Computed values

Within r²SCAN+rVV10, LiCl·H$_2$O (Pmm2) is found to have a calculated band gap of 5.33 eV.

Within DFT-r2SCAN, Ga$_3$Ni$_4$Co$_2$Ta$_3$ (I4/mmm) is found to have a magnetic moment of 0.00 μB/atom.

Within DFT (LDA), lanthanum yttrium oxide (P3m1) (under 1.5 GPa pressure) is found to have an electron effective mass of 0.98 m_e.

Within rev-vdW-DF2, a free-standing 2D crystal of rhombohedral molybdenum disulfide (2-layer slab) is found to have a cleavage energy of 0.38 J/m2.

Be$_3$Co$_3$BP$_2$ (P-62m) was studied in DFT-r2SCAN, where its density equals 5.59 g/cm³, its energy above competing phases equals 222 meV/atom, its cohesive energy equals 4.44 eV/atom and its states at Fermi level equals 0.23 per eV per atom.

SiGe (P-3m1) was studied in DFT (LDA), where its volume equals 20.8 Å³/atom.

Within DFT-r2SCAN, Al$_4$NiFe$_4$W (P4/nmm) is found to have a calculated band gap of 0.00 eV.

Within DFT-PBEsol, AlB2-type VB2 (P6/mmm) is found to have a volume of 7.7 Å³/atom. Measurements on it find a volume of 7.82 Å³/atom (diffraction).

O1-NiO2 (P-3m1) (temperature: 300) was studied in Boltzmann equation in r²SCAN+U+rVV10, where its mean lattice thermal conductivity at 300 K by the Boltzmann equation in r2SCAN equals 278.57 W/(m K).

Al$_3$AsSb$_2$ (P3m1) was studied in WC, where its calculated band gap equals 0.36 eV.

Within PET-OMAD-S (machine-learned potential), cubic SrF2 (Fm-3m) (+1.5% biaxial strain in the (110) plane) is found to have a volume of 16.2 Å³/atom. As measured, unstrained SrF2 (Fm-3m) has a volume of 16.26 Å³/atom (diffraction).

Within DFT (LDA), Zn$_2$MgO$_3$ (I4/mmm) (ε_[001] = -2.25%, uniaxial) is found to have an electron effective mass of 0.25 m_e.

rock-salt SrTe (Fm-3m) (-0.8% biaxial strain in the (001) plane) was studied in WC (remark: doubtful), where its electron effective mass equals 0.33 m_e.

Be$_2$Cl$_3$F (P-31m) was studied in r²SCAN+rVV10, where its magnetic moment equals 0.00 μB/atom.

Within r²SCAN+rVV10, the (0001) surface of LiAs4O6I (P6/mmm) (another cut) (remark: perhaps lowered by a distortion) is found to have a surface energy of 0.72 J/m2.

Ag$_2$RbCl$_3$ (Immm) was studied in DFT-HSE06, where its calculated least direct gap equals 3.65 eV and its density equals 4.06 g/cm³.

Within DFT-r2SCAN, Ca2TiO4 (Pmc21) (remark: or more) is found to have an electron mass in the heaviest direction of 50 mₑ.

Within DFT-PBE, Lu$_2$O$_2$Te (I4/mmm) is found to have a volume of 18.4 Å³/atom.

A free-standing 2D crystal of Ga$_2$SeS (P3m1) (4-layer slab) was studied in MACE-MPA-0+D3(BJ) (machine-learned potential), where its cleavage energy equals 0.37 J/m2.

Within DFT-PBEsol, BaSr3F8 (Pm-3m) is found to have a birefringence (extraordinary less ordinary index) of 0.000.

RbF2 (I4/mmm) was studied in DFT-r2SCAN, where its density equals 3.55 g/cm³, its energy above competing phases equals -43 meV/atom and its cohesive energy equals 2.87 eV/atom.

Li2ThBr6 (P-31m) was studied in r²SCAN+rVV10, where its calculated least direct gap equals 4.21 eV.

CdRh$_2$Ge (P4/mmm) was studied in DFT-r2SCAN, where its density equals 10.76 g/cm³, its energy above competing phases equals -3 meV/atom, its cohesive energy equals 4.36 eV/atom and its states at Fermi level equals 0.33 per eV per atom.

Within MEAM (force field), 2H-aluminum nitride is found to have a volume of 10.4 Å³/atom. In the lab, AlN (P63mc) shows a volume of 10.43 Å³/atom (diffraction).